DFT results

RPBE with the computational hydrogen electrode predicts that Rh(111) at +2% strain has an overpotential of oxygen reduction of 1.17 V and an overpotential of hydrogen evolution of 0.27 V.

r2SCAN meta-GGA gives Cs₂PbTa₂O₇ (Imm2) a density of 7.95 g/cm³ and a cohesive energy of 5.90 eV/atom.

Boltzmann equation in r2SCAN, with Cu's mass set to 7 predicts that delafossite CuRhO2 (R-3m) (temperature: 300, mass of: Cu, mass: 7.0) has a mean lattice thermal conductivity at 300 K by the Boltzmann equation in r2SCAN, with one element's mass changed of 102.62 W/(m K), a lattice thermal conductivity in its best direction at 300 K by the Boltzmann equation in r2SCAN, with one element's mass changed of 116.41 W/(m K), a lattice thermal conductivity in its worst direction at 300 K by the Boltzmann equation in r2SCAN, with one element's mass changed of 75.03 W/(m K), a ratio of the best direction's lattice thermal conductivity to the worst's at 300 K by the Boltzmann equation in r2SCAN, with one element's mass changed of 1.55, a mean lattice thermal conductivity with one isotope of each element at 300 K by the Boltzmann equation in r2SCAN, with one element's mass changed of 102.84 W/(m K) and a mean width of the phonons, as a share of their frequency, at 300 K by the Boltzmann equation in r2SCAN, with one element's mass changed of 0.6 %.

G₀W₀@r2SCAN predicts that SrBi₂O₆ (P-31m) has a calculated excess of the least direct gap over the band gap by G0W0, before the exciton of 0.21 eV.

DFT (PBEsol) gives calcite-type scandium orthoborate (R-3c) (pressure: 3 GPa) a lattice constant a of 4.748 Å, a lattice constant c of 15.07 Å, a density of 3.515 g/cm³, a mean distance to the nearest neighbour of 1.526 Å, a shortest distance from B to its first shell of neighbours of 1.381 Å and a longest distance from B to its first shell of neighbours of 1.381 Å. As measured, ScBO3 (calcite type, R-3c) at ambient pressure has a = 4.75, c = 15.27 Å. As measured, ScBO3 (calcite, R-3c) at ambient pressure has a density of 3.47 g/cm³ (X-ray).

HSE06 multiphonon capture (equal parabolas, linear coupling) plus radiative capture predicts that an impurity atom of strontium in the Ga₃₀In₆N₃₆ lattice has a log10 of the hole capture coefficient of -6.53 cm³/s.

r2SCAN meta-GGA predicts that VCoH (Pmma) has a largest atomic moment of 1.15 μB, a magnetisation of 0.00 T, a size of the spin polarisation at Fermi level of 0.0 % and a lead of parallel spins over the best other order of -13 meV per magnetic atom.

r2SCAN+rVV10 predicts that K₄BeAs₂ (R-3m) has a density of 2.22 g/cm³, an energy above competing phases of -48 meV/atom and a cohesive energy of 2.51 eV/atom.

HSE06 hybrid DFT predicts that ordered Hf₀.₅Zr₀.₅O (P-6) has a calculated band gap of 0.17 eV.

r2SCAN+rVV10 gives Cs₂LaBr₅ (P2₁/m) a density of 4.03 g/cm³, an energy above competing phases of 50 meV/atom and a cohesive energy of 3.82 eV/atom.

DFT (PBEsol) gives InAl₂N₃ (P3m1) a shear modulus (Hill average) of 85.00 GPa, a Young's modulus (Hill average) of 219.1 GPa, an elastic constant C11 of 306.9 GPa, an elastic constant C12 of 107.2 GPa and an elastic constant C13 of 88.19 GPa.

DFT (PBEsol) gives B3N2P (I-4m2) (remark: without LO-TO splitting) a highest zone-center phonon frequency of 1034 cm⁻¹.

DFT (PBE) predicts that Ca₂As (I4/mmm) has a density of 3.11 g/cm³, a cohesive energy of 3.21 eV/atom and a states at Fermi level of 0.29 per eV per atom.

PET-OMat-S+D3(BJ) (machine-learned potential) gives zinc-blende ZnO (+1.2% biaxial strain parallel to (001)) a lowest optical phonon at the zone centre (negative if imaginary) of 363.8 cm⁻¹, a mean lattice thermal conductivity at 300 K of 53.81 W/(m K), a lattice thermal conductivity across the c axis at 300 K of 53.19 W/(m K), a lattice thermal conductivity along the c axis at 300 K of 55.05 W/(m K) and a mean lattice thermal conductivity at 300 K with a single isotope of each element of 59.71 W/(m K). In experiments on unstrained ZnO (P63mc), the thermal conductivity is 54 W/(m K) (300 K, handbook value), the thermal conductivity is 42 W/(m K) (in the basal plane, 295 K, time-domain thermoreflectance) and the thermal conductivity is 54 W/(m K) (single crystal, along c, 300 K).

DFT (PBE) predicts that wurtzite CdSe (P63mc) has a shear modulus (Hill average) of 14.90 GPa, a Young's modulus (Hill average) of 40.30 GPa, an elastic constant C11 of 66.51 GPa, an elastic constant C12 of 37.94 GPa and an elastic constant C13 of 31.17 GPa. As measured, it has a shear modulus of 15.3 GPa, a Young's modulus of 42 GPa, a C11 of 74 GPa (single crystal, 298 K), a C12 of 46.1 GPa (wurtzite) and a C13 of 39.26 GPa (single crystal, 298 K).

DFT (PBE) predicts that AlB2-type scandium diboride has a formation energy of -0.85 eV per atom. When it is measured, the formation enthalpy is -307 kJ/mol (298 K, solute-solvent drop calorimetry).

HSE06 hybrid DFT gives LiAlSe2 (Pmc21) a net magnetic moment of 0.00 μB per atom.

r2SCAN, from the optical spectrum predicts that RbAu₂ (Fd-3m) has a plasma energy of the free electrons of 4.63 eV.

DFT (PBE) gives Hf₂VW₃ (R-3m) a net magnetic moment of 0.00 μB per atom.

r2SCAN+rVV10 predicts that LiPO3 (P64) has a formation energy of -2.36 eV per atom. As measured, LiPO3 (monoclinic, P2/c) has a formation enthalpy of -1254.8 kJ/mol (298 K).

PBE+D3(BJ) predicts that a two-dimensional (2D) nanosheet of ZrAsBr (P3m1) (thickness of 3 layers) has a cleavage energy of 0.46 J/m².

isotropic Eliashberg theory in PBEsol gives BaPdSi (P2₁3) a superconducting temperature by isotropic Eliashberg theory of 0.0 K.

DFT (PBE) gives HfTaC₂ (P4/mmm) a volume of 11.7 Å³ per atom.

r2SCAN+rVV10 predicts that brannerite-type zinc metavanadate (C2/m) has a density of 4.51 g/cm³, an energy above competing phases of -18 meV/atom and a cohesive energy of 5.55 eV/atom. In the lab, ZnV2O6 (C2) shows a density of 4350 kg/m³, or 4.35 g/cm³.